| Formula | Space group | Case | Method | Remark | Result | measured |
|---|---|---|---|---|---|---|
| fluorite-type LaH2 | - | biaxial ε∥ = +3%, (001) plane | r²SCAN | - | density of states within about 0.2 eV of the Fermi level 0.315 states/eV per atom; mean Fermi velocity 5.198 10⁵ m/s; Drude plasma energy (mean over directions) 3.892 eV; Drude plasma energy (in the basal plane) 3.791 eV; Drude plasma energy (along c) 4.085 eV; resistivity times mean free path, ρλ (mean over directions) 17.66 10⁻¹⁶ Ω m² | LaH2 (Fm-3m): plasma energy 3.88 eV (film, ellipsometry) |
| Mo2NbW | P2/m | at the lattice parameters of TaNbMo2 | PBEsol | - | density of states within about 0.2 eV of the Fermi level 0.464 states/eV per atom; mean Fermi velocity 7.262 10⁵ m/s; Drude plasma energy (mean over directions) 7.108 eV; resistivity times mean free path, ρλ (mean over directions) 8.752 10⁻¹⁶ Ω m² | - |
| Mg2La | Fd-3m | - | r²SCAN | - | density of states within about 0.2 eV of the Fermi level 0.777 states/eV per atom | - |
| face-centered cubic Ag | - | under 1.5 GPa pressure | PBEsol | doubtful | density of states within about 0.2 eV of the Fermi level 0.262 states/eV per atom | - |